DFT results

AlPSe4 in I-4 was studied in r2SCAN, where its cell volume per atom equals 26.8 Å³/atom.

Ni2InSb3 in P21 was studied in r2SCAN+rVV10, where its cell volume per atom equals 20.7 Å³/atom.

Electrons in cesium silver sulfide (CsAg3S2) in No. 12 was studied in r2SCAN with spin–orbit coupling (remark: The undoped crystal's own electrons and holes change the coefficient by 10 μV/K or more up to 10¹⁸ per cm³ at 900 K, and the second set's often at heavier doping and lower temperature too. Those values hang on the gap, and on giving electrons and holes the same relaxation time. r2SCAN usually makes a gap too narrow. HSE06 gives these bands a gap of 1.31 eV), where its thermoelectric power (TEP) at 600 K with doping of 1e+18 per cubic centimetre equals -423 uV/K, its thermoelectric power (TEP) at 600 K with doping of 1e+19 per cubic centimetre equals -233 uV/K and its thermoelectric power (TEP) at 600 K with doping of 1e+20 per cubic centimetre equals -87 uV/K.

Within r2SCAN+rVV10 shifted to the HSE06 gap, intermetallic SrMg2Bi2 in No. 12 is found to have a refractive index in the long-wavelength limit of 3.61, a high-frequency dielectric constant of 13.0, a real refractive index (589 nm) of 4.85, an optical anisotropy Δn in the long-wavelength limit of 0.535, a refractive-index anisotropy at 589 nm of 1.382 and an E_onset (direct absorption, α = 1/μm) of 0.85 eV.

Within r2SCAN, lanthanum palladium gold antimonide (La2Pd4AuSb3) in No. 115 is found to have an electronic density of states N(E_F) with SO coupling of 0.36 per eV per atom.

Within r2SCAN, intermetallic AgZnIn2 in No. 166 is found to have a NN Zn–In separation of 2.88 Å and a NN Ag–In separation of 2.93 Å.

SrRhGa4 in Pmma was studied in r2SCAN, where its plasma frequency equals 4.0 eV, its ⟨v_F²⟩^(1/2) equals 0.68 ×10⁶ m/s, its electronic density of states N(E_F) for both spin directions equals 0.26 per eV per atom, its electron–phonon coupling constant λ equals 0.45, its transport EPC parameter equals 0.45 and its phonon energy at which the cumulative transport electron-phonon coupling reaches half its total equals 12 meV.

Within PBEsol, a (001) slab of calcium gallium silicide (Ca3Ga4Si2) in No. 12 (16.5 Å thin film) is found to have a surface energy σ of 0.82 J/m².

Within r2SCAN+rVV10, the GeSe2F5 (010) surface in No. 12 (GeSe2F5-terminated, with GeSe2F5 beneath) is found to have a WF of 7.22 eV.

Within r2SCAN+rVV10, Pca2_1 ZrO2 (100) covered by Fm-3m NbC (100) is found to have a minimum interfacial distance of 2.07 Å and an interface dipole barrier of -0.88 eV.

Within r2SCAN with spin–orbit coupling, Ag2CdSiTe3Se in No. 8 (remark: The undoped crystal's own electrons and holes change the coefficient by 10 μV/K or more up to 10¹⁸ per cm³ at 600 K and up to 10¹⁹ at 900 K, and the second set's often at heavier doping and lower temperature too. Those values hang on the gap, and on giving electrons and holes the same relaxation time. r2SCAN usually makes a gap too narrow. HSE06 gives these bands a gap of 1.01 eV) is found to have an undoped Seebeck coefficient along the third-best conducting direction at 300 K of -759 uV/K, an undoped Seebeck coefficient along the third-best conducting direction at 600 K of -396 uV/K and an undoped Seebeck coefficient along the third-best conducting direction at 900 K of -284 uV/K.

lanthanum rhodium palladium phosphide (LaRhPdP2) in No. 129 was studied in r2SCAN, where its C_abs/V of a small sphere in water (400–700 nm) equals 17 μm²/μm³ and its C_abs/V of a small sphere in water (700–1350 nm) equals 7.9 μm²/μm³.

Within MACE-MPA-0 (machine-learned potential), strontium gold bismuth antimonide (Sr4Au4Bi3Sb) in No. 215 is found to have an enthalpy of formation of -0.71 eV atom⁻¹.

R-3m RbHoS2 (0001) covered by I4/mmm Ca4As2O (101) was studied in r2SCAN+rVV10, where its separation work equals 0.797 J/m², its minimum interfacial distance equals 2.67 Å and its interface dipole barrier equals 2.75 eV.

Within r2SCAN, ordered Hg0.2Cd0.8O in No. 12 is found to have a bulk modulus B_0 of 145 GPa.

Within r2SCAN+rVV10, C4H10I3NZr in No. 2 is found to have a mean atoms-in-molecules (AIM) charge on N of -1.24 e, a mean atoms-in-molecules (AIM) charge on H of 0.02 e, a mean atoms-in-molecules (AIM) charge on Zr of 2.11 e, a mean atoms-in-molecules (AIM) charge on C of 0.16 e and a mean atoms-in-molecules (AIM) charge on I of -0.57 e.

Within PET-MAD-S 1.6 (machine-learned potential), BaAu2P4 in Fddd (+2% biaxial strain in the (010) plane) is found to have a cell volume per atom of 23.8 Å³/atom. Measurements on unstrained BaAu2P4 (Fddd) find a volume of 22.54 Å³/atom (293 K, diffraction).

Sn4OF6 in No. 19 was studied in r2SCAN, where its elastic stiffness constant C44 equals 7.3 GPa, its elastic stiffness constant C55 equals 16.9 GPa and its elastic stiffness constant C66 equals 10.7 GPa.

C16H40Br6Mg4O5 in No. 82 was studied in r2SCAN+rVV10, where its energy above the convex hull equals 104 meV/atom, its energy of cohesion equals 4.02 eV atom⁻¹ and its theoretical density equals 1.89 g/cc.

Within r2SCAN, cobalt digermanide (CoGe2) in No. 64 is found to have a calculated band gap E_g of 0.00 eV. In experiments on CoGe2 (phase not stated), the band gap is 0 eV (metallic, no gap).

Within HSE06+D3, C2H10BN in P21/c (at 1.5 GPa) is found to have a calculated minimum direct band gap of 8.019 eV.

Within r2SCAN+rVV10, lanthanum yttrium scandium selenide (La3YSc3Se8) in No. 166 is found to have a mean imaginary dielectric constant ε₂ due to interband transitions at wavelengths of 800 to 2500 nm of 6.9.

intermetallic Ca4AgAl in No. 123 was studied in r2SCAN, where its bulk modulus B_0 equals 27 GPa.

Within r2SCAN, V5Mo4Zn in P4/mmm is found to have a C_abs/V of a small sphere in water (400–700 nm) of 10 μm²/μm³ and a C_abs/V of a small sphere in water (700–1350 nm) of 3.5 μm²/μm³.

Within r2SCAN, RbEr(SO4)2 in No. 147 is found to have a VB1–VB2 splitting of 0.00 eV.

Within r2SCAN, BaPd4Ga6 in P-6m2 is found to have an elastic shear modulus of 36.3 GPa, an elastic modulus of 97.4 GPa, a Poisson ratio of 0.34, a theoretical density of 8.28 g/cc, an inverse volume compressibility of 102 GPa and an A_U of 0.06.

Within r2SCAN, gallium aluminum antimonide (Ga4Al3Sb7) in No. 146 is found to have a unit-cell edge length a of 11.51 Å and a c of 10.66 Å.

CdZn2PBr3 in Pm was studied in GW (G₀W₀@r2SCAN), where its calculated minimum direct band gap equals 3.077 eV.

Ho on La's site in LaInS3 in Pnma (in the growth that favours it most) was studied in r2SCAN with HSE06 band edges, where its formation energy with the Fermi level at midgap equals 0.78 eV.

Sc2IrGe3 in Cm was studied in r2SCAN, where its worst-axis ρ_0λ equals 25.4 ×10⁻¹⁶ Ω m².

Within r2SCAN+rVV10, corrected for spin-orbit coupling, intermetallic VAu2 in No. 63 is found to have an enthalpy of formation of -0.18 eV atom⁻¹.

Within r2SCAN with HSE06's shift, glassy Ge0.23Te0.29Se0.48 (remark: a learned potential made the glass) is found to have an optical constant n at 1550 nm of 2.944.